Experimentally, As2O3 (P21/c) has a bulk modulus of 21 GPa (synchrotron powder diffraction in helium to 30 GPa). claudetite (arsenious oxide) was studied in r2SCAN+rVV10, where its bulk modulus B equals 22 GPa.

Al3GaSnAs2Se (Cm) was studied in hybrid DFT (HSE06), where its maximum zone-centre phonon frequency ω_max of the modelled cell equals 363.2 1/cm and its alloy formation enthalpy from the I-42m parent compounds Ga4SnAs2Se and Al4SnAs2Se equals -0.906 meV/atom.

Electrons in InNbO4 (C2/m) was studied in HSE06 + spin-orbit coupling, where its 300 K Seebeck coefficient when doped to 1e+18 carriers per cubic centimeter equals -710 μV/K, its 300 K Seebeck coefficient when doped to 1e+19 carriers per cubic centimeter equals -512 μV/K, its 300 K Seebeck coefficient when doped to 1e+20 carriers per cubic centimeter equals -315 μV/K and its 300 K Seebeck coefficient when doped to 1e+21 carriers per cubic centimeter equals -127 μV/K.

Within TM, a neutral As self-interstitial (As_i) in CuPtSrAs2 (No. 129) (30-atom cell) is found to have a density of electronic states g(E) within roughly 0.4 eV on either side of the Fermi level of 0.293 states/eV per atom.

Within DFT (r2SCAN), Fe69Co18Y13 metallic glass (remark: a learned potential made the glass) is found to have a ρ of 7.123 g/cm3 and an E_form of 0.081 eV/atom.

Within HSE06 + spin-orbit coupling, holes in Ca2BaAs2 (No. 164) is found to have a 600 K Seebeck coefficient when doped to 1e+18 carriers per cubic centimeter of 732 μV/K, a 600 K Seebeck coefficient when doped to 1e+19 carriers per cubic centimeter of 535 μV/K, a 600 K Seebeck coefficient when doped to 1e+20 carriers per cubic centimeter of 343 μV/K and a 600 K Seebeck coefficient when doped to 1e+21 carriers per cubic centimeter of 179 μV/K.

La2Co (P-1) was studied in DFT (r2SCAN), where its net magnetic moment μ equals 0.18 Bohr magnetons per atom.

Within DFT (r2SCAN), Cr4Rh3Ir2 (C2/m) is found to have a 3d-projected local density of states at the Fermi level per eV per chromium atom of 0.78, a 4d-projected local density of states at the Fermi level per eV per rhodium atom of 0.71 and a 5d-projected local density of states at the Fermi level per eV per iridium atom of 0.66.